First-principles data

rhombohedral Cd$_4$Zn$_3$S$_5$Te$_2$ (R3m), (0001)-plane biaxial strain: +0.5% by r2SCAN => ε$_⊥$ (normal to the (0001) plane) -0.353 %
monoclinic Sr$_4$Te$_3$Se (P2/c), (010) slab, Sr$_2$TeSe termination above Sr$_2$Te$_2$ by r²SCAN+rVV10 => perpendicular relaxation of the outermost tellurium atoms away from the slab's central plane 0.21 angstrom, perpendicular relaxation of the outermost selenium atoms away from the slab's central plane -0.17 angstrom, perpendicular relaxation of the outermost strontium atoms away from the slab's central plane -0.20 angstrom
CaAg2Zn (Cmcm) by r2SCAN => interband contribution to ε$_2$ at 0.5 eV 144, interband contribution to ε$_2$ at 0.75 eV 53, interband contribution to ε$_2$ at 1 eV 26, interband contribution to ε$_2$ at 1.25 eV 21, interband contribution to ε$_2$ at 1.5 eV 18, interband contribution to ε$_2$ at 2 eV 8.6
Mg3Pd4In2 (P-3m1) by r2SCAN => elastic stiffness constant C$_{11}$ 182 GPa, elastic stiffness constant C$_{12}$ 82.3 GPa, elastic stiffness constant C$_{13}$ 62.2 GPa, elastic stiffness constant C$_{33}$ 174 GPa, elastic stiffness constant C$_{44}$ 27.9 GPa, elastic stiffness constant C$_{14}$ -30.7 GPa
MnF3 (C2/c) by HSE06+D3 => atomic volume 12.6 Å³ per atom [measured: volume 12.55 Å³/atom (diffraction)]
orthorhombic Ba$_3$GeO$_4$ (Pmn2$_1$) by r2SCAN => electron mass parallel to the a-axis 0.77 m_0, conduction-band effective mass along b 2.0 m_0, m$_e$* along c 2.0 m_0
Fe4HfSi3 (P4/mmm), -1% biaxial strain in the (001) plane by r2SCAN (remark: doubtful: the average over energy may be far from the value at the Fermi level itself, and can even change the other way) => density of states within about 0.2 eV of the Fermi energy 0.271 states/eV per atom
FeCo (Amm2) by r2SCAN => net spin moment 2.35 μB per atom [measured: FeCo (CsCl type (B2), Pm-3m): saturation moment per atom 2.35 μB (atomically ordered)]
hexagonal TmCuSn (P6$_3$/mmc) by r2SCAN => interband contribution to ε$_2$ at 0.5 eV 12, interband contribution to ε$_2$ at 0.75 eV 31, interband contribution to ε$_2$ at 1 eV 49, interband contribution to ε$_2$ at 1.25 eV 25, interband contribution to ε$_2$ at 1.5 eV 22, interband contribution to ε$_2$ at 2 eV 16
tetragonal La$_2$Sc$_4$Ge$_3$O$_2$ (I4/mmm), (101) slab, 4.2 Å slab by PBEsol => surface energy per unit area 1.24 J/m²
rhombohedral Al$_7$P$_2$As$_3$Sb$_2$ (R3m) by PET-OMAD-S+D3(BJ) (machine-learned potential) => bulk modulus 69 GPa
tetragonal Be$_2$GeSiAs$_4$ (I$\bar{4}$), positive charge carriers (holes) by HSE06 + spin-orbit coupling => maximum power factor per unit relaxation time (PF/τ) at room temperature 7.7 ×10¹⁰ W/(m K² s), maximum power factor per unit relaxation time (PF/τ) at 600 K 29 ×10¹⁰ W/(m K² s), maximum power factor per unit relaxation time (PF/τ) at 900 K 58 ×10¹⁰ W/(m K² s)
orthorhombic Ga$_4$SnO$_7$ (Pmn2$_1$) by r2SCAN => r.m.s. amplitude of vibration of gallium parallel to the a axis at 298 K 0.087 angstrom, rms displacement of Ga along the b axis at 298 K 0.086 angstrom, rms displacement of Ga along c at 298 K 0.098 angstrom, r.m.s. amplitude of vibration of tin parallel to the a axis at 298 K 0.098 angstrom, rms displacement of Sn along the b axis at 298 K 0.102 angstrom, rms displacement of Sn along c at 298 K 0.100 angstrom
orthorhombic WCrNi (Imma), (010)-plane biaxial strain: -2% by r2SCAN => lattice constant a 4.476 angstrom, lattice parameter b 4.869 angstrom, cell length c 6.690 angstrom, density 13.42 g/cm^3, average nearest-neighbor distance 2.426 angstrom, minimum first-shell distance around Cr 2.238 angstrom
Ba2Hf3O8 (C2/m), electrons by r²SCAN + spin-orbit coupling => absolute Seebeck coefficient S(T = 900 K) at doping level N = 1e+18 cm⁻³ -727 μV/K, absolute Seebeck coefficient S(T = 900 K) at doping level N = 1e+19 cm⁻³ -529 μV/K, absolute Seebeck coefficient S(T = 900 K) at doping level N = 1e+20 cm⁻³ -334 μV/K, absolute Seebeck coefficient S(T = 900 K) at doping level N = 1e+21 cm⁻³ -155 μV/K
triclinic Ba$_3$Ge$_2$B$_6$O$_{16}$ (P$\bar{1}$) by r2SCAN => energy above the convex hull 0.0 meV per atom, E$_{coh}$ per atom 6.26 eV/atom, density 4.54 g/cm^3
Rb3NaMg2Br8 (P-3m1) by HSE06 => calculated E$_g$^dir 5.31 eV, calculated band-gap energy (incl. SOC) 5.19 eV, calculated direct gap E$_g$,dir with spin-orbit coupling included 5.19 eV
monoclinic Ba$_4$Au$_2$AsP (P2/m) by HISS (remark: doubtful) => electron band mass 0.33 m_0
cubic SrPbFeNbO$_6$ (F$\bar{4}$3m) by vdW-DF (remark: not the ground state; doubtful: it includes the strain energy of another functional's geometry) => E$_f$ -2.36 eV/atom
Sr2ScNi3As4 (P-4m2) by r2SCAN => ħω_p 2.67 eV, Fermi velocity v$_F$ (rms) 3.73 ×10⁵ m/s, ρ$_0$ × λ 29.9 ×10⁻¹⁶ Ω m², smallest principal plasma frequency 0.99 eV, largest principal plasma frequency 3.20 eV, ρλ product along the best axis 21.5 ×10⁻¹⁶ Ω m²
trigonal Cd$_4$Zn$_9$Mn$_2$Ge$_3$S$_{18}$ (P3m1) by r2SCAN => net spin moment 0.00 μB per atom
orthorhombic NbVW$_6$ (Cmmm) by r2SCAN => width of the photon-energy range with hyperbolic dispersion 0.00 eV, ⟨ε$_2$^inter⟩ (800–2500 nm) 33
hexagonal Sc$_3$Mg$_3$PtAu$_2$ (P$\bar{6}$2m) by r2SCAN => reflectance (λ = 450 nm) 51 %, reflectance (λ = 550 nm) 51 %, reflectance (λ = 633 nm) 61 %, reflectance (λ = 650 nm) 63 %
In2PbFeCl6 (R-3) by MS-B86bl => net spin moment 0.40 μB per atom